First-principles data

## wurtzite ZnO (P63mc), +2.4% biaxial strain in the (10-10) plane
DFT (LDA) results
volume per atom: 11.6 Å3/atom
experiment: unstrained ZnO (P63mc): volume 11.90 Å³/atom (293 K, diffraction)

## Au2Mn3Th (P6/mmm, No. 191)
DFT-r2SCAN results
volume per atom: 19.5 Å3/atom

## IrPbKH6 (P3m1, No. 156)
PET-OMat-S (machine-learned potential) results
remark: doubtful: it relaxed to a cell whose proportions differ from the given one's by over 8%
volume per atom: 15.1 Å3/atom

## calcium fluorotitanate (Fm-3m, No. 225)
M06-SX results
volume per atom: 17.7 Å3/atom
experiment: CaTiF6 (R-3m): volume 16.99 Å³/atom (diffraction)

## NiAs-type baria (P6_3/mmc, No. 194)
DFT-PBEsol results
volume per atom: 20.2 Å3/atom

## ordered In0.75Ga0.25N (I-42m, No. 121), +3% biaxial strain in the (001) plane
GFN1-xTB (tight binding) results
volume per atom: 16.5 Å3/atom

## ordered Cu2Te0.5Se2.5 (I4/m, No. 87)
BEEF-vdW results
volume per atom: 19.7 Å3/atom

## CoAs2O4 (P4_2/m, No. 84)
r2SCAN+U results
volume per atom: 14.2 Å3/atom